{"formula": "ordered Hg0.5Cd0.5O", "sg": "C2/m", "case": "self-trapped electron", "xc": "r2SCAN", "remark": "The perfect crystal gains by a distortion that a defect or a carrier set off in another calculation, so it is probably unstable at 0 K, and these numbers are for the undistorted form; no self-trapped carrier was found", "trapping energy [eV]": 0.00}
{"formula": "V2Ni9As", "sg": "P4/mmm", "xc": "r2SCAN", "elastic modulus c11 [GPa]": 312, "elastic modulus c12 [GPa]": 179, "elastic modulus c13 [GPa]": 171, "elastic modulus c33 [GPa]": 295, "elastic modulus c44 [GPa]": 101, "elastic modulus c66 [GPa]": 119}
{"formula": "lithium copper oxide LiCuO2", "sg": "Pmmm", "xc": "r2SCAN+U", "total magnetic moment per atom [μB/atom]": 0.00}
{"formula": "Ga12PoS11", "sg": "P321", "xc": "HSE06+D3", "calculated energy gap including spin-orbit interaction [eV]": 1.68, "theoretical density [g/cc]": 4.43, "energy above the convex hull of competing phases [meV per atom]": 18}
{"formula": "TiRuIrAl intermetallic", "case": "(110) film, roughly 11 Å in thickness, outermost Al sites occupied by In", "xc": "HISS", "calculated bandgap [eV]": 0.00}
{"formula": "lithium silver mercury fluoride Li2AgHgF8", "sg": "P-1", "xc": "r2SCAN", "maximum integrated spin magnetization within an atomic sphere [μ_B]": 0.31}
{"formula": "Mg2AlF7", "sg": "C2/m", "case": "temperature: 300, grain: 20", "xc": "Boltzmann equation in r2SCAN", "average lattice thermal conductivity at 300 K from the Boltzmann transport equation with r2SCAN [W m⁻¹ K⁻¹]": 7.56, "300 K lattice thermal conductivity (LTC) in the lowest-κ direction from r2SCAN Boltzmann transport calculations [W m⁻¹ K⁻¹]": 3.32, "κ_ph anisotropy ratio (max/min, 300 K, r2SCAN-BTE)": 3.63, "mean relative spectral width of the phonon modes at 300 K from Boltzmann transport theory at the r²SCAN level [%]": 2.74, "off-diagonal share of the lattice thermal conductivity at 300 K from r2SCAN Boltzmann transport [%]": 7.85, "mean phonon thermal conductivity κ_ph at 300 K and 20 nm grain size calculated with the r2SCAN functional [W m⁻¹ K⁻¹]": 4.1}
{"formula": "CaTi2O4-type magnesium chromite", "measured": "bulk modulus = 185.4 GPa (with its pressure derivative fixed at 4, by x-ray diffraction under pressure)", "xc": "r2SCAN+U", "band-gap shift per unit pressure [meV/GPa]": 3.9, "calculated derivative of the band gap with respect to ln V [eV]": -0.78, "logarithmic volume derivative of the magnetic moment": 0.21, "hydrostatic bulk modulus [GPa]": 202}